When BN (P-6m2) is calculated with rev-vdW-DF2, the volume is 8.9 Å3/atom. Experiment gives BN (F-43m) a volume of 5.91 Å³/atom (diffraction).